Calculated properties

Crystal	Space group	Case	Theory	Calculated E_gap [eV]	measured
L12 MgAg3	-	-	DFT-r2SCAN	0.00	-
K2LiP (potassium lithium phosphide)	Cmcm, orthorhombic	-	DFT-HSE06	1.61	-
intermetallic Na2LiHg	F-43m, cubic	-	DFT-r2SCAN	0.00	-
CaGaSiH	P3m1	-	DFT-HSE06	0.62	-
BiCd4O(BO3)3	Cm, monoclinic	-	DFT-HSE06	3.51	-
intermetallic AgTi	I4_1/amd, tetragonal	-	DFT-r2SCAN	0.00	-
PbWO4	P2/c	-	DFT-HSE06	3.80	PbWO4 (I41/a): band gap = 4.7 eV (thermoluminescence and photocurrent)
CaO (calcium oxide)	-	at 15 GPa	WC	3.47	CaO (NaCl type, Fm-3m) at ambient pressure: band gap = 7.0 eV (approximate value)